- CaI2/WSSe heterobilayer: r2SCAN+rVV10 binding energy between the layers 11.5 meV Å⁻², interlayer separation 3.71 Å, interface dipole barrier -0.0600 eV
- Gd2Mg3Ni2 [Cmmm]: r2SCAN stiffness coefficient c44 29.0 GPa, stiffness coefficient c55 36.9 GPa, stiffness coefficient c66 42.2 GPa
- TaAg6Sb [P4/mmm]: WC DOS within ~0.2 eV of E_F 0.749 states/eV per atom
- barium magnesium silicide (BaMg5Si3) [Cmcm, #63], T = 600 K: r2SCAN cubic-to-harmonic force ratio in percent at classical thermal displacements 28, percent 4-phonon contribution to τ⁻¹ of heat-carrying phonons 14, percentage contribution of tunneling to thermal conductivity 40
- Au(100)/NaN3(01-12) junction: r2SCAN+rVV10 (remark: this method failed a lab check: work of separation) work of separation W_sep 0.47 J/m²
- Mn6SSe2Te3 [Pm, #6]: r2SCAN (remark: not the ground state) lowest Γ-point phonon frequency excluding acoustic modes (imaginary reported as negative) 34.81 cm-1
- copper mercury aluminum sulfide (CuHg2AlS4) [I-4, #82]: r2SCAN rms displacement of Cu along c at 298 K 0.133 Å, Cu RMS displacement ⊥ c at 298 K 0.134 Å, rms displacement of Hg along c at 298 K 0.170 Å, Hg RMS displacement ⊥ c at 298 K 0.148 Å, rms displacement of Al along c at 298 K 0.098 Å, Al RMS displacement ⊥ c at 298 K 0.098 Å
- MgCdGe2As4 [I-4]: r2SCAN with spin–orbit coupling (remark: The undoped crystal's own electrons and holes change the coefficient by 10 μV/K or more up to 10¹⁸ per cm³ at 900 K, and the second set's often at heavier doping and lower temperature too. Those values hang on the gap, and on giving electrons and holes the same relaxation time. r2SCAN usually makes a gap too narrow. HSE06 gives these bands a gap of 1.10 eV) 600 K intrinsic carrier concentration 5.4e+15 cm⁻³, 900 K intrinsic carrier concentration 1.5e+17 cm⁻³
- strontium zirconium bromide (SrZrBr6) [C2/m, #12]: r2SCAN r²SCAN bandgap excluding SOC 2.95 eV
- WMo3Se4S4 [P3m1, #156], electron transport: HSE06 with spin–orbit coupling S (300 K, doping 1e+18 cm⁻³) -456 μV/K, S (300 K, doping 1e+19 cm⁻³) -258 μV/K, S (300 K, doping 1e+20 cm⁻³) -77 μV/K, S (300 K, doping 1e+21 cm⁻³) -31 μV/K
- cadmium manganese tin chloride (CdMn2SnCl8) [P2/m, #10]: r2SCAN+U+rVV10 EFG tensor eigenvalue V_zz for Cd 3.33 ×10²¹ V/m², (V_xx − V_yy)/V_zz at the Cd site 0.71, EFG tensor eigenvalue V_zz for Mn 1.05 ×10²¹ V/m², (V_xx − V_yy)/V_zz at the Mn site 0.78, Mn quadrupolar coupling constant C_Q (absolute value) 8.39 MHz, highest NQR transition frequency for Mn 2.30 MHz
- samarium iron germanide (Sm2FeGe4) [Amm2, #38]: PBEsol density ρ 7.784 g/cm³, average nearest-neighbor distance 2.573 Å, cell parameter a 4.175 Å, b-axis length 4.305 Å, unit-cell parameter c 15.36 Å, d_avg (Sm site to first-shell neighbours) 3.161 Å
- lead molybdenum oxide (Pb3MoO6) [R-3, #148]: PET-OMat-S (machine-learned potential) lowest Γ-point phonon frequency excluding acoustic modes (imaginary reported as negative) -28.61 cm-1
- MgCd2Sn intermetallic [P4/mmm, #123]: HSE06 (remark: doubtful: it includes the strain energy of another functional's geometry) ΔH_f -0.03 eV/atom
- hexagonal Na3Sb [P63/mmc], at 4 GPa: r2SCAN volume 25.3 A^3/atom; vs experimental value: Na3Sb (P63/mmc) at ambient pressure: volume 29.48 Å³/atom (diffraction)
- rubidium mercury telluride (Rb2HgTe) [Fm-3m, #225]: r2SCAN+rVV10 energy above the convex hull 6 meV/atom, energy of cohesion 2.12 eV/atom, density ρ 5.39 g/cm³, formation energy with SOC -0.878 eV/atom
- Hg4CdSSe4 [Imm2, #44]: PBEsol lowest Γ-point phonon frequency excluding acoustic modes (imaginary reported as negative) 19.02 cm-1
- dibarium nitride (Ba2N) [R-3m, #166]: r2SCAN+rVV10 strain ε of the layer when freed from the bulk -1.2 %, d_interlayer (bulk) 7.59 Å, minimum interatomic separation between neighbouring layers 5.15 Å
- Sc3HfCu2 intermetallic [P4/mmm, #123]: r2SCAN shear modulus of elasticity 45.2 GPa, modulus of elasticity 115 GPa, Poisson ratio 0.28, density ρ 6.41 g/cm³, bulk modulus −V(∂P/∂V) 86.5 GPa
- Ru2CuAl3 intermetallic [P3m1, #156]: PET-MAD-S 1.6 (machine-learned potential) lowest Γ-point phonon frequency excluding acoustic modes (imaginary reported as negative) 74.64 cm-1
- TiCu2Zn4 intermetallic [Cmmm, #65]: r2SCAN mean Bader charge on titanium atoms 1.25 e, mean Bader charge on copper atoms -0.54 e, mean Bader charge on zinc atoms -0.04 e
- calcium titanium silicate (CaTiSiO5) [C2/c, #15]: HSEsol modulus of elasticity in shear (isotropic) 79.1 GPa, Young's modulus of a randomly oriented polycrystal 200 GPa, Poisson's ratio (polycrystalline average) 0.264, elastic stiffness coefficient c11 212 GPa, elastic stiffness coefficient c12 83.9 GPa, elastic stiffness coefficient c13 67.9 GPa
- CdClF [P4/nmm]: r2SCAN+D4 volume 16.7 A^3/atom
- C4H12F4O2Se2Sn2 [P-1, #2], ε = +2.4% along [100], all other strain components zero: HSE06+BSE ground-state direct-exciton binding energy 1.697 eV, photon energy of the first optically allowed exciton resonance 3.347 eV, index of refraction n at a wavelength of 589 nm accounting for electron-hole attraction 1.910